First-principles data

Compound & Space group & Case & Theory & Result & lab value \\
\hline
In2Zn2Pd3 & C2/m & - & r²SCAN & formation energy relative to the convex hull 82 meV atom⁻¹; cohesive energy per atom 3.34 eV atom⁻¹; total density of states (TDOS) at EF 0.32 per eV per atom; bare electronic specific heat coefficient γ 5.25 mJ/(mol K²); crystal density 9.76 g cm⁻³ & - \\
Al4Y3 & Immm & - & r²SCAN & formation energy relative to the convex hull 26 meV atom⁻¹; cohesive energy per atom 4.32 eV atom⁻¹; total density of states (TDOS) at EF 0.48 per eV per atom; bare electronic specific heat coefficient γ 7.98 mJ/(mol K²); crystal density 3.85 g cm⁻³ & - \\
MnFe2Rh3 & P4/mmm & - & r²SCAN & formation energy relative to the convex hull 0.0 meV atom⁻¹; cohesive energy per atom 5.14 eV atom⁻¹; total density of states (TDOS) at EF 0.22 per eV per atom; bare electronic specific heat coefficient γ 3.18 mJ/(mol K²); crystal density 9.58 g cm⁻³ & - \\
GaPt2MgCa & I-4m2 & - & r²SCAN & formation energy relative to the convex hull 50 meV atom⁻¹; cohesive energy per atom 4.51 eV atom⁻¹; total density of states (TDOS) at EF 0.36 per eV per atom; bare electronic specific heat coefficient γ 4.20 mJ/(mol K²); crystal density 8.97 g cm⁻³; heat of formation with spin-orbit effects included -0.879 eV atom⁻¹ & - \\
Rh2NbMo5 & P-4m2 & in the unit cell of Ta5NbRh2 & PBEsol+DMFT & Sommerfeld constant 29.704 mJ/(mol K²) & - \\
Nb5Si4 & P41212 & - & r²SCAN & formation energy relative to the convex hull 44 meV atom⁻¹; cohesive energy per atom 6.29 eV atom⁻¹; total density of states (TDOS) at EF 0.58 per eV per atom; bare electronic specific heat coefficient γ 12.42 mJ/(mol K²); crystal density 6.74 g cm⁻³ & - \\
GaCdCuS3 & C2221 & - & a learned potential, harmonic, on a structure that the potential relaxed and DFT didn't & first phononic band gap edge ratio from a machine-learned interatomic potential (upper/lower, 1 when there is no gap) 1.29; ZPE (MLIP) 38.4 meV atom⁻¹; S_vib (298 K, MLIP) 189.0 J/(mol K) & - \\
Rh7La4Sb6 & Im-3m & - & r²SCAN & formation energy relative to the convex hull 32 meV atom⁻¹; cohesive energy per atom 4.99 eV atom⁻¹; total density of states (TDOS) at EF 0.58 per eV per atom; bare electronic specific heat coefficient γ 23.3 mJ/(mol K²); crystal density 9.16 g cm⁻³; heat of formation with spin-orbit effects included -0.920 eV atom⁻¹ & - \\
AgAu2Nb & P4/mmm & - & PBEsol+DMFT & Sommerfeld constant 6.436 mJ/(mol K²) & - \\
NiSe2 & C2/m & under biaxial strain of +2.4% in the (001) plane & PBEsol+DMFT & Sommerfeld constant 4.968 mJ/(mol K²) & unstrained NiSe2 (Pa-3): Sommerfeld coefficient 8.49 mJ/(mol K²) (by heat capacity) \\
kesterite SnZnAg2Te4 & - & - & r2SCAN+rVV10 & heat capacity at 50 K and constant volume 102.4 J/(mol K); heat capacity at 100 K and constant volume 159.2 J/(mol K); heat capacity at 200 K and constant volume 188.0 J/(mol K); heat capacity at 298 K and constant volume 194.4 J/(mol K); heat capacity at 600 K and constant volume 198.4 J/(mol K); heat capacity at 1000 K and constant volume 199.2 J/(mol K) & - \\
LaBaSe2 & R-3m & - & r2SCAN+rVV10 & formation energy relative to the convex hull 28 meV atom⁻¹; cohesive energy per atom 5.27 eV atom⁻¹; total density of states (TDOS) at EF 0.44 per eV per atom; bare electronic specific heat coefficient γ 4.12 mJ/(mol K²); crystal density 5.74 g cm⁻³ & - \\
defect chalcopyrite Ga2CdS4 & - & element: Cd & r2SCAN, harmonic, at constant volume & r²SCAN-calculated harmonic lattice heat capacity Cv at 298 K 156.8 J/(mol K) & heat capacity 162 J/(mol K) (300 K) \\
SrMg2Al & Cmcm & - & r²SCAN & formation energy relative to the convex hull 25 meV atom⁻¹; cohesive energy per atom 2.34 eV atom⁻¹; total density of states (TDOS) at EF 0.47 per eV per atom; bare electronic specific heat coefficient γ 4.48 mJ/(mol K²); crystal density 2.46 g cm⁻³ & - \\
BiTlRb2 & P21/m & - & r2SCAN+rVV10 & heat capacity at 50 K and constant volume 77.2 J/(mol K); heat capacity at 100 K and constant volume 93.2 J/(mol K); heat capacity at 200 K and constant volume 98.0 J/(mol K); heat capacity at 298 K and constant volume 98.8 J/(mol K); heat capacity at 600 K and constant volume 99.6 J/(mol K); heat capacity at 1000 K and constant volume 99.6 J/(mol K) & - \\
wurtz-stannite SnCdLi2S4 & - & - & r²SCAN & heat capacity at 50 K and constant volume 48.0 J/(mol K); heat capacity at 100 K and constant volume 96.0 J/(mol K); heat capacity at 200 K and constant volume 154.4 J/(mol K); heat capacity at 298 K and constant volume 176.8 J/(mol K); heat capacity at 600 K and constant volume 193.6 J/(mol K); heat capacity at 1000 K and constant volume 197.6 J/(mol K) & - \\
NiTi4Ge3 & I4/mcm & - & r²SCAN & formation energy relative to the convex hull 103 meV atom⁻¹; cohesive energy per atom 5.02 eV atom⁻¹; total density of states (TDOS) at EF 0.66 per eV per atom; bare electronic specific heat coefficient γ 12.40 mJ/(mol K²); crystal density 6.46 g cm⁻³ & - \\
NbTe2 & P63/mmc & - & r2SCAN+rVV10 & formation energy relative to the convex hull 16 meV atom⁻¹; cohesive energy per atom 4.46 eV atom⁻¹; total density of states (TDOS) at EF 0.64 per eV per atom; bare electronic specific heat coefficient γ 4.56 mJ/(mol K²); crystal density 7.07 g cm⁻³ & NbTe2 (C2/m): Sommerfeld coefficient 3 mJ/(mol K²); NbTe2 (hexagonal): density 7.6 g/cm³ (298 K) \\
In2RhNiLa & P4/nmm & - & r²SCAN & formation energy relative to the convex hull 97 meV atom⁻¹; cohesive energy per atom 4.29 eV atom⁻¹; total density of states (TDOS) at EF 0.59 per eV per atom; bare electronic specific heat coefficient γ 6.95 mJ/(mol K²); crystal density 8.32 g cm⁻³ & - \\
Sr4CN4 & Pnma & - & r²SCAN & heat capacity at 50 K and constant volume 52.2 J/(mol K); heat capacity at 100 K and constant volume 111.6 J/(mol K); heat capacity at 200 K and constant volume 162.9 J/(mol K); heat capacity at 298 K and constant volume 183.6 J/(mol K); heat capacity at 600 K and constant volume 206.1 J/(mol K); heat capacity at 1000 K and constant volume 216.0 J/(mol K) & - \\
NiPtCo2Ru2 & P4/mmm & - & PBEsol+DMFT & Sommerfeld constant 125.04 mJ/(mol K²) & - \\
Mg4CdS5 & P3m1 & - & r2SCAN, quasi-harmonic to first order, at constant pressure, with the electrons' part, if any & CP (r²SCAN, T = 300 K) 222 J/(mol K) & - \\
RhNiFe2Ge8 & Immm & - & PBEsol+DMFT & Sommerfeld constant 37.28 mJ/(mol K²) & - \\
RuMoNb14 & Cmmm & - & r²SCAN & formation energy relative to the convex hull 5 meV atom⁻¹; cohesive energy per atom 6.46 eV atom⁻¹; total density of states (TDOS) at EF 1.02 per eV per atom; bare electronic specific heat coefficient γ 38.6 mJ/(mol K²); crystal density 8.87 g cm⁻³ & - \\